Computed values

With r²SCAN+U, we obtain for chromium vanadate-III (calculated at 600 K) a frequency below which heat is carried in 100 nm grains (50%) of 121 cm-1 and a frequency below which heat is carried in 100 nm grains (90%) of 295 cm-1.
Calculations on Al₂CoFe (Fm-3m) (spin polarization neglected) with r²SCAN yield a density of 6.17 g/cm³, a cohesive energy of 4.47 eV/atom and a states at Fermi level of 0.536 per eV per atom.
With r²SCAN+rVV10, we obtain for the Imm2 Cu₂SnTe₃(010)/Fm-3m Au(100) interface, lattice match 3 a work of separation of 1.06 J/m², a shortest distance across of 2.60 Å and a contact potential of -0.587 eV.
With HSE06+D3, we obtain for mercuric bromide (I4/mmm) (remark: relaxed again to a volume 12% smaller than its try's) a highest vibration at Γ, without the longitudinal shift, in HSE06 of 273 cm⁻¹, a share of the strongest infrared line in the strength of all, in HSE06 of 83 %, a strength of the strongest infrared line in HSE06 of 84 km/mol per formula unit, a strength per volume of all the infrared lines in HSE06 of 0.87 km/mol per Å³ and a frequency of the strongest infrared line in HSE06 of 273 cm⁻¹.
Calculations on Sm₂LaRb₃S₆ (C2/m) with r²SCAN+rVV10 yield a mean Bader charge (Rb) of 0.80 e, a mean Bader charge (La) of 1.92 e, a mean Bader charge (Sm) of 1.96 e and a mean Bader charge (S) of -1.37 e.
With r²SCAN, we obtain for ScRbO₂ (P6₃/mmc) (uniaxially strained by -1% along [1-100]) a computed band gap of 3.96 eV.
With r²SCAN, we obtain for Mo₅WNb₄ (P4/mmm) a states at Fermi level with spin-orbit coupling of 0.55 per eV per atom.
With r²SCAN+rVV10, we obtain for the P2₁/c La₂Si₂O₇(001)/I-42d CaGeN₂(101) interface a work of separation of 2.40 J/m², a shortest distance across of 1.91 Å and an interface dipole of 0.46 eV.
With HSE, we obtain for an oxygen divacancy (Va_O–Va_O) in IGZO (P2/m) (ordered alloy phase) (remark: v_O–v_O(+4) may not be converged) a transition level above valence band (+4/+2) of 1.83 eV and a transition level below conduction band (+4/+2) of 1.15 eV.
With r²SCAN with its own U and V, we obtain for FeO (Fm-3m) (on the r2SCAN+U structure) a spin moment of Fe of 3.42 μB. Experiment gives FeO (Fm-3m) an ordered moment of 4.03 μB (for Fe, for the composition Fe₀.₉₉O, at 8 K, by neutron diffraction, on a powder).
With r²SCAN, we obtain for AmCs₂F₆ (P-3m1) an electron mass (in the ab plane) of 47 m_e.
With LDA, we obtain for Al₃PdTaTi (Amm2) a density of states within about 0.2 eV of the Fermi level of 0.461 states/eV per atom.
With r²SCAN, we obtain for Y₂Ge (P-62m) an elastic constant (C11) of 128 GPa, an elastic constant (C12) of 38.2 GPa, an elastic constant (C13) of 45.9 GPa, an elastic constant (C33) of 103 GPa and an elastic constant (C44) of 50.6 GPa.
Calculations on Ga₃Ni₄Ta (R-3m) with r²SCAN yield a resistivity times mean free path along worst axis of 12.9 ×10⁻¹⁶ Ω m².
With r²SCAN, we obtain for PaAcBa₂N₄ (P2/m) an electrons per atom (filled shells, Pa 6d) of 2.1, a band centre from the Fermi level (filled shells, Pa 6d) of -2.28 eV, an electrons per atom (filled shells, Pa 5f) of 1.5, a band centre from the Fermi level (filled shells, Pa 5f) of -1.33 eV, an electrons per atom (filled shells, N 2p) of 4.1 and a band centre from the Fermi level (filled shells, N 2p) of -1.63 eV.
With r²SCAN+SOC, we obtain for electrons in MgInF5 (C2/c) a Seebeck coefficient at 600 K (doping 1e+18 per cm³) of -513 μV/K, a Seebeck coefficient at 600 K (doping 1e+19 per cm³) of -317 μV/K and a Seebeck coefficient at 600 K (doping 1e+20 per cm³) of -139 μV/K.
Calculations on InZn₃Co₁₂N₃ (R-3m) with r²SCAN yield a largest atomic moment of 1.52 μB, a magnetisation of 0.82 T, a size of the spin polarisation at Fermi level of 54 % and a lead of parallel spins over the best other order of 19 meV per magnetic atom.
Calculations on CaFePdGe2 (I-4m2) with HSE (remark: not the ground state) yield a density of states within about 0.2 eV of the Fermi level of 0.316 states/eV per atom, a spin polarisation near the Fermi level of 10.28 % and a largest spin moment on one atom of 3.271 μB.
With HSE, we obtain for NH₄NiGa₂(PO₄)₃·2H₂O (C2/c) a computed least direct gap of 6.04 eV.
Calculations on Cd₄ZnS₄Se (P1) with r²SCAN yield a volume of 24.8 Å³ per atom.
With r²SCAN, we obtain for Zn₂SnMgTe₄ (C2/m) a formation energy of -0.41 eV per atom.
Calculations on Al₂RbKAs₂O (P-1) with SevenNet-0+D3(BJ) (machine-learned potential) yield a shear modulus (Hill average) of 13.11 GPa, a Young's modulus (Hill average) of 33.66 GPa, a highest zone-centre vibration of the computed cell of 658.7 cm⁻¹, an energy of mixing from Rb2Al2As2O and K2Al2As2O in the C2/m structure of 1.549 meV/atom, a Poisson's ratio (Hill average) of 0.284 and a longitudinal speed of sound in a polycrystal of 3.524 km/s.
With r²SCAN with HSE06 band edges, we obtain for TaC on InP(110) (remark: this method failed a lab check: a barrier's change between two contacts on one III–V crystal; this method failed a lab check: a barrier's change between two nitrides or other such compounds on Si or Ge) an electron barrier of -0.00160 eV and a hole barrier of 1.34 eV.
With r²SCAN, we obtain for LaRu2Ga2C (P4/mmm) a field gradient Vzz (C) of 2.56 ×10²¹ V/m² and a field gradient's asymmetry (C) of 0.00.
Calculations on W₂CaSrO₈ (I-4m2) with HSE yield a computed least direct gap of 6.09 eV, a computed band gap with spin-orbit coupling of 6.09 eV and a computed least direct gap with spin-orbit coupling of 6.09 eV.
Calculations on PbZnYb (P6₃mc) with r²SCAN+SOC (remark: The undoped crystal's own electrons and holes change the coefficient by 10 μV/K or more up to 10²¹ per cm³ at 300 K, up to 10²¹ at 600 K and up to 10²¹ at 900 K, and the second set's often at heavier doping and lower temperature too. Those values, of which some even have their sign reversed, hang on the overlap, and on giving electrons and holes the same relaxation time. r2SCAN can close a real gap) yield a undoped Seebeck coefficient with scattering by density of states (300 K) of -88 μV/K, a undoped Seebeck coefficient with scattering by density of states (600 K) of -86 μV/K and a undoped Seebeck coefficient with scattering by density of states (900 K) of -70 μV/K.
Calculations on Hg₂BaF₆ (P-31m) with r²SCAN yield a field gradient Vzz (Ba) of -0.27 ×10²¹ V/m², a field gradient's asymmetry (Ba) of 0.00, a quadrupole coupling size (Ba) of 1.52 MHz, a highest NQR line (Ba) of 0.762 MHz, a field gradient Vzz (F) of -6.60 ×10²¹ V/m² and a field gradient's asymmetry (F) of 0.37.
Calculations on SrCa2Cu (Cmcm) with r²SCAN yield an interband ε2 (0.5 eV) of 70, an interband ε2 (0.75 eV) of 47, an interband ε2 (1 eV) of 24, an interband ε2 (1.25 eV) of 13, an interband ε2 (1.5 eV) of 10 and an interband ε2 (2 eV) of 5.6.
Calculations on C₇H₆Cl₂N₄ (P2₁/c) with r²SCAN+rVV10 yield a nearest neighbours (C–H) of 1.09 Å, a nearest neighbours (C–N) of 1.30 Å, a nearest neighbours (N–N) of 1.34 Å, a nearest neighbours (C–C) of 1.37 Å and a nearest neighbours (C–Cl) of 1.72 Å.
With HSE, we obtain for LaGeSe₃ (P2₁/c) a computed least direct gap of 2.51 eV and a computed band gap with spin-orbit coupling of 2.26 eV.
With phonons alone in r²SCAN, at 300 K, we obtain for Ti₅ON₄ (Immm) a mean free path of electrons at 300 K in r2SCAN, with any correction for spin-orbit coupling of 2.0 nm and a phonon-limited resistivity at 300 K in r2SCAN, with any correction for spin-orbit coupling of 30.38 μΩ cm.
Calculations on MoAl (Pmma) with MACE-MPA-0 (machine-learned potential) yield a volume of 15.1 Å³ per atom.